Calculated properties

compound  symmetry  system  theory  remark  result  observed
C5H3CuN5O2  C2/c  -  hybrid DFT (HSE06)  -  calculated layer band gap 2.97 eV  -
PtRh5  P4/mmm  cell parameters taken from Pd5Pt  DFT-PBEsol  -  density of states within about 0.2 eV of the Fermi level 1.547 states/eV per atom  -
Y2TeS2  Immm  electrons  HSE06 with spin–orbit coupling  -  Seebeck coefficient at 600 K (doping 1e+18 per cm³) -614 μV/K; Seebeck coefficient at 600 K (doping 1e+19 per cm³) -417 μV/K; Seebeck coefficient at 600 K (doping 1e+20 per cm³) -235 μV/K; Seebeck coefficient at 600 K (doping 1e+21 per cm³) -100 μV/K  -
Ag3CrF6  R-3c  -  r²SCAN+U  -  magnetisation 0.24 T  -
Ag2AuCu2Zn2  C2/m  -  DFT (r2SCAN)  -  states at the Fermi level 0.24 per eV per atom  -
SiO2  I-42d  electrons  HSE06 with spin–orbit coupling  -  Seebeck coefficient at 900 K (doping 1e+18 per cm³) -559 μV/K; Seebeck coefficient at 900 K (doping 1e+19 per cm³) -362 μV/K; Seebeck coefficient at 900 K (doping 1e+20 per cm³) -176 μV/K  -
Se0.5Sb0.35Ag0.15 glass  -  -  r²SCAN+rVV10  a learned potential made the glass  density 5.84 g/cm³  -
Ba3NiO4  R-3c  uniaxial [11-20] strain of +2.4%  MACE-MPA-0+D3(BJ) (machine-learned potential)  -  lowest optical phonon at the zone centre (negative if imaginary) 52.31 cm⁻¹  -
rock-salt scandium monophosphide  Fm-3m  -  r²SCAN+rVV10  -  bulk modulus 105 GPa  -
CuZn3  I4/mmm  cell parameters taken from Au3Cu  hybrid DFT (HSE06)  -  lowest optical phonon at the zone centre (negative if imaginary) 72.64 cm⁻¹  -
orthorhombic silver(I) sulfate  -  -  DFT (r2SCAN)  -  bulk over shear modulus 6.20; longitudinal sound speed 3.93 km/s; transverse sound speed 1.43 km/s; mean sound speed 1.63 km/s; Debye temperature 203 K; minimum lattice thermal conductivity 0.66 W/(m K)  -
Al3Sn4Y2  Cmce  -  DFT (r2SCAN)  -  width of hyperbolic range 0.00 eV; mean interband ε2 from 800 to 2500 nm 57  -
CuYZn3  Cmcm  -  DFT (r2SCAN)  -  field gradient Vzz (Y) 4.86 ×10²¹ V/m²; field gradient's asymmetry (Y) 0.02; field gradient Vzz (Cu) -1.12 ×10²¹ V/m²; field gradient's asymmetry (Cu) 0.56; quadrupole coupling size (Cu) 5.98 MHz; highest NQR line (Cu) 3.14 MHz  -
SrIr2Ge2  I4/mmm  -  DFT-PBEsol  -  resistivity times mean free path, ρλ (along c) 14.83 10⁻¹⁶ Ω m²  -
Br4GeYb  P2/m  -  r²SCAN+rVV10  -  electron mass (along b) 0.33 m_e; electron mass (at 11° from [10−1]) 2.4 m_e; electron mass (at 17° from [101]) 2.8 m_e  -
Bi2Cs3P3S12  P21/c  -  r²SCAN+rVV10  -  mean Bader charge (Cs) 0.84 e; mean Bader charge (Bi) 1.42 e; mean Bader charge (P) 1.63 e; mean Bader charge (S) -0.85 e  -
InPdSb  F-43m  -  hybrid DFT (HSE06)  -  calculated band gap 0.00 eV  -
Pd5Pt2Ta  Pbam  -  DFT (r2SCAN)  -  width of hyperbolic range 0.00 eV; mean interband ε2 from 800 to 2500 nm 60  -
scheelite-type ScVO4  I41/a  +1.5% biaxial strain in the (001) plane  hybrid DFT (HSE06)  -  volume 10.5 Å³ per atom  unstrained ScVO4 (I41/amd): volume = 11.72 Å³/atom (diffraction)
AuPd5Sn6  P-3m1  -  PET-OMat-S (machine-learned potential)  -  elastic constant C44 46.12 GPa; Poisson's ratio (Hill average) 0.398; longitudinal speed of sound in a polycrystal 3.597 km/s; transverse speed of sound in a polycrystal 1.484 km/s; elastic Debye temperature 180.7 K  -
In4Y3  R-3  -  DFT (r2SCAN)  -  absorption of a small sphere in water (400 to 700 nm) 17 μm²/μm³; absorption of a small sphere in water (700 to 1350 nm) 5.3 μm²/μm³  -
SiTe  Cmc21  at 300 K  r²SCAN+rVV10  -  cubic forces at classical thermal displacements percent of harmonic 16; four phonon percent of heat carrying phonons scattering 10; tunnelling percent of conductivity 0.00  -
BiTe5Y5  C2/m  -  r²SCAN+rVV10  -  unscreened plasma energy of free electrons 3.37 eV; least unscreened plasma energy over polarisations 2.98 eV; lowest plasmon 1.25 eV; width of clear window above plasmon 0.37 eV; sunlight absorbed by an opaque piece 65 %; daylight through a 10 nm film 60 %  -
Br8CsMn2Pu  R-3  -  r²SCAN+U+rVV10  -  volume 33.7 Å³ per atom  -